{"compound": "hexagonal Nd₂OSeF₂", "space_group": "No. 176", "method": "r²SCAN", "atomic volume [Å³ per atom]": 17.9}
{"compound": "orthorhombic CuPt₂", "space_group": "No. 63", "method": "r²SCAN", "atomic volume [Å³ per atom]": 14.2}
{"compound": "rhombohedral Sc₄HgP₄Te", "space_group": "No. 160", "method": "r²SCAN", "atomic volume [Å³ per atom]": 20.6}
{"compound": "hexagonal MoRuTi₂N₄", "space_group": "No. 187", "method": "PET-OMAD-S (machine-learned potential)", "atomic volume [Å³ per atom]": 9.6}
{"compound": "hexagonal AlCu₂Ba", "space_group": "No. 194", "method": "WC", "atomic volume [Å³ per atom]": 22.2}
{"compound": "gamma-PbCsI₃", "space_group": "No. 62", "system": "-0.5% (001) biaxial strain", "method": "MACE-MPA-0 (machine-learned potential)", "atomic volume [Å³ per atom]": 48.4, "experimental value": "unstrained PbCsI3 (Pnma): volume 44.39 Å³/atom (293 K, diffraction)"}
{"compound": "orthorhombic Ni₆VTi", "space_group": "No. 65", "method": "HISS", "atomic volume [Å³ per atom]": 10.9}
{"compound": "trigonal Ag₂CaSrAs₂", "space_group": "No. 164", "method": "DFT-LDA", "atomic volume [Å³ per atom]": 22.2}
{"compound": "cubic GaCo₄Lu", "space_group": "No. 216", "method": "DFT-LDA", "remark": "doubtful", "atomic volume [Å³ per atom]": 12.3}
{"compound": "monoclinic Cr₃CoLi₄O₈", "space_group": "No. 10", "method": "r2SCAN+U", "atomic volume [Å³ per atom]": 8.5}
{"compound": "tetragonal InNiMg₅", "space_group": "No. 123", "system": "+0.75% (001) biaxial strain", "method": "r²SCAN", "atomic volume [Å³ per atom]": 20.4}
{"compound": "Ga2Al3P5", "space_group": "R3m", "system": "at 4 GPa", "method": "GFN1-xTB (tight binding)", "atomic volume [Å³ per atom]": 20.7}
{"compound": "SrLaZn2Si2", "space_group": "P-3m1", "method": "GGA-PBEsol", "atomic volume [Å³ per atom]": 22.4}
{"compound": "trigonal Ga₃Pd₂", "space_group": "No. 164", "method": "r²SCAN", "atomic volume [Å³ per atom]": 16.2}
{"compound": "cubic CoTiPo", "space_group": "No. 216", "method": "r²SCAN", "atomic volume [Å³ per atom]": 18.7}
{"compound": "tetragonal In₄GaP₂As₃", "space_group": "No. 119", "method": "PET-MAD-S 1.6 (machine-learned potential)", "atomic volume [Å³ per atom]": 26.1}
{"compound": "orthorhombic MgTl₂CsCl₅", "space_group": "No. 71", "method": "r2SCAN+rVV10", "atomic volume [Å³ per atom]": 30.0}
{"compound": "CdGa2Se2Te2", "space_group": "C2", "method": "r²SCAN", "atomic volume [Å³ per atom]": 29.5}
{"compound": "monoclinic TaNO", "space_group": "No. 12", "system": "-2.4% (100) biaxial strain", "method": "r2SCAN+SOC", "atomic volume [Å³ per atom]": 13.1, "experimental value": "unstrained TaNO (C2/m): volume 13.51 Å³/atom (diffraction)"}
{"compound": "tetragonal Al₂ZnSe₄", "space_group": "No. 121", "system": "-1% (110) biaxial strain", "method": "r²SCAN", "atomic volume [Å³ per atom]": 23.6, "experimental value": "unstrained Al2ZnSe4 (I-4): volume 23.58 Å³/atom (diffraction)"}
{"compound": "hexagonal Ir₃Mo", "space_group": "No. 194", "system": "-1% (0001) biaxial strain", "method": "MACE-MPA-0 (machine-learned potential)", "atomic volume [Å³ per atom]": 14.3, "experimental value": "unstrained Ir3Mo (P63/mmc): volume 14.29 Å³/atom (diffraction)"}
{"compound": "rhombohedral Fe₃Ti₂As₂", "space_group": "No. 160", "method": "r²SCAN", "atomic volume [Å³ per atom]": 12.8}
{"compound": "orthorhombic Zn₅Ni₆Fe", "space_group": "No. 65", "method": "r²SCAN", "atomic volume [Å³ per atom]": 11.5}
{"compound": "trigonal RuTlCsCl₆", "space_group": "No. 149", "method": "r2SCAN+rVV10", "atomic volume [Å³ per atom]": 32.4}